First-principles data

[r²SCAN] Hg4SrBi2 (No. 166): V/N = 30.2 Å³/atom
[r²SCAN] Li3Mn2USe6 (No. 12): V/N = 20.9 Å³/atom
[r2SCAN+D3(BJ)] ordered In0.4Al0.6P0.8Sb0.2 (No. 160), -1% equibiaxial strain in (11-20): V/N = 23.6 Å³/atom
[vdW-DF2] WCo3 (P4/mmm): V/N = 12.9 Å³/atom [lab value: WCo3 (P63/mmc): volume = 11.69 Å³/atom (diffraction)]
[BEEF-vdW] Sr3InO (No. 221): V/N = 29.2 Å³/atom
[r²SCAN] Ca3WInAs5 (No. 8): V/N = 25.0 Å³/atom
[r²SCAN] SnGe9Si2 (P3m1): V/N = 23.2 Å³/atom
[r²SCAN] CuBeAlSi2S7 (No. 144): V/N = 21.3 Å³/atom
[PET-OMAD-S (machine-learned potential)] BaNb7O9 (P4/mmm): V/N = 12.7 Å³/atom [lab value: volume = 12.86 Å³/atom (diffraction)]
[HSE06] Cs2LiLuI6 (P4/mmm), P4/mmm order with 67% unlike pairs: V/N = 43.5 Å³/atom
[BEEF-vdW] ZnS2 (Pa-3): V/N = 18.4 Å³/atom
[PBEsol] NaAlSe2 (No. 122): V/N = 25.8 Å³/atom [lab value: NaAlSe2 (C2/c): volume = 24.88 Å³/atom (diffraction)]
[r²SCAN] YMg4Pd15 (No. 123): V/N = 15.6 Å³/atom
[r²SCAN] Ti4CoCu8Al3 (No. 123), -0.8% equibiaxial strain in (001) (remark: doubtful): V/N = 13.3 Å³/atom
[r²SCAN] K2B12H12 (No. 202): V/N = 11.3 Å³/atom [lab value: volume = 11.55 Å³/atom (diffraction)]
[HSE06] Ni2CuAl3 (No. 164): V/N = 12.2 Å³/atom